First-principles data

When ordered ZnTe0.8S0.2 (#44) is calculated with DFT-HSE06, the calculated band gap is 1.97 eV. When Sc2ZrAu4Zn2 (#38) is calculated with DFT-r2SCAN, the lightness in the CIE L*a*b* color space is 80, the CIELAB a* (+ red, − green) is 0.00, the CIELAB b* is 7 and the metric chroma C*_ab is 7. We ran DFT-HSE06 on Cl on O's site in amorphous La2Hf2O7 (mean over sites) (remark: this method failed its lab check; a learned potential made the glass; the carrier often lies away from the defect) and found that its (+1/0) donor level above the valence band is 4.61 eV, its (+1/0) donor level below the conduction band is 0.72 eV, its (0/−1) acceptor level above the valence band is 4.60 eV, its (0/−1) acceptor level below the conduction band is 0.73 eV, its (+1/−1) transition level above the valence band is 4.61 eV and its (+1/−1) transition level below the conduction band is 0.73 eV. We ran DFT-r2SCAN on KMgBO3 (P213) and found that its 11 component of the elastic stiffness tensor in Voigt notation is 91.9 GPa, its 12 component of the elastic stiffness tensor in Voigt notation is 47.3 GPa and its 44 component of the elastic stiffness tensor in Voigt notation is 28.9 GPa. We ran DFT-r2SCAN on AlPO4 (#2) and found that its cell volume per atom is 20.4 Å3/atom. In experiments on AlPO4 (P3221), the volume is 12.88 Å³/atom (298 K, diffraction). When holes in orthorhombic WO3 (#60) is calculated with HSE06 + SOC, the maximum PF/τ at room temperature is 28 ×10¹⁰ W/(m K² s), the maximum PF/τ at 600 K is 59 ×10¹⁰ W/(m K² s) and the maximum PF/τ at 900 K is 75 ×10¹⁰ W/(m K² s). When K3(B12H12)Cl (#166) is calculated with r2SCAN shifted to the HSE06 gap, the direct absorption onset at α = 1 μm⁻¹ is 6.66 eV, the calculated E_onset − E_g is 0.19 eV, the direct absorption onset at α = 10 μm⁻¹ is 7.39 eV, the 589 nm absorption coefficient due to k-conserving transitions is 0.00 per μm and the maximum theoretical PV efficiency for a 0.5-micrometer-thick absorber (direct absorption only) is 0.0 %. When Be4ZrN4 (#15) is calculated with DFT-r2SCAN, the shear elastic modulus is 119 GPa and the tensile modulus is 298 GPa.